Compound  Symmetry  System  lab value  Method  Remark  Volume [Å³ per atom]
TiNb5  C2/m  -  -  HSE06  -  17.7
BaNi12B6  #166  -  volume 10.65 Å³/atom (diffraction)  r²SCAN  -  10.4
LiErO2  P21/c  -  volume 12.66 Å³/atom (diffraction)  r²SCAN  -  12.5
SrYSi4  #119  -  -  MS-B86bl  -  21.3
GaAsO4 (gallium(III) arsenate)  #14  -  GaAsO4 (P3121): volume 13.61 Å³/atom (173 K, diffraction)  GGA-PBEsol  -  9.6
Ni5Ga2Sb  #139  -  -  r²SCAN  -  12.3
La3Ga3Si2  #63  -  -  r²SCAN  -  24.2
La2MgCoBi  #123  -  -  r2SCAN+rVV10  -  26.6
HfTi2Fe3Rh3Ga3  #44  -  -  HSE06  -  13.4
α-magnesium dihydride  #136  -  volume 10.27 Å³/atom (diffraction)  PBE+D3  -  9.8
Magnéli phase V5O9  -  -  volume 10.09 Å³/atom (diffraction)  r²SCAN  -  10.0
NbNi2Al3  P4/mmm  -  -  GAM  -  13.5
MgVAsO6  #163  -  -  r²SCAN  -  10.1
EuNiCu2  #160  -  -  GGA-PBEsol  -  17.2
HfMnSn2  #55  spin-paired calculation  -  r²SCAN  -  18.7
Sc2CuC2  #12  -3% axial strain in the [001] direction  -  r²SCAN  -  13.6
Ba2SrAu3Zn6Ga3  Fmm2  -  -  GGA-PBEsol  -  21.1
NiCoSi  #129  -  -  mBEEF  doubtful  11.1
Cu2CdSnSe2S2  #42  -  -  GGA-PBEsol  -  22.3
Na2SnSiS4  Pmn21  -  -  r2SCAN+rVV10  -  24.0
TiNbGe  #139  -  -  PET-OMat-S (machine-learned potential)  -  17.3
NaLuTe2  R-3m  -  -  r2SCAN+rVV10  -  30.0
Nb4Ni5Sn5  #82  -  -  r²SCAN  -  18.6
In6AsPS4  C2/m  -  -  HSE06  -  22.5